{"compound": "Cs2Te2", "space_group": "P-62m", "method": "r²SCAN+rVV10", "atomic volume [Å³ per atom]": 52.4}
{"compound": "AgPdIrO6", "space_group": "P-31c", "method": "r2SCAN", "atomic volume [Å³ per atom]": 11.9}
{"compound": "LaCu2InO4", "space_group": "P-3m1", "system": "under biaxial strain of -1.5% in the (0001) plane", "method": "r²SCAN+rVV10", "atomic volume [Å³ per atom]": 15.6}
{"compound": "SiSn", "space_group": "P63mc", "method": "GFN1-xTB (tight binding)", "atomic volume [Å³ per atom]": 27.5}
{"compound": "PdF4", "space_group": "I41md", "method": "SevenNet-0 (machine-learned potential)", "atomic volume [Å³ per atom]": 13.3, "measured": "PdF4 (Fdd2): volume = 12.57 Å³/atom (diffraction)"}
{"compound": "CsSbS2", "space_group": "P21/c", "method": "HSE06", "atomic volume [Å³ per atom]": 34.8, "measured": "volume = 32.64 Å³/atom (diffraction)"}
{"compound": "Mg2Co3Ga", "space_group": "R-3m", "system": "under biaxial strain of -2% in the (0001) plane", "method": "r2SCAN", "atomic volume [Å³ per atom]": 13.5}
{"compound": "gamma-TiAl", "space_group": "P4/mmm", "method": "WC", "atomic volume [Å³ per atom]": 15.8}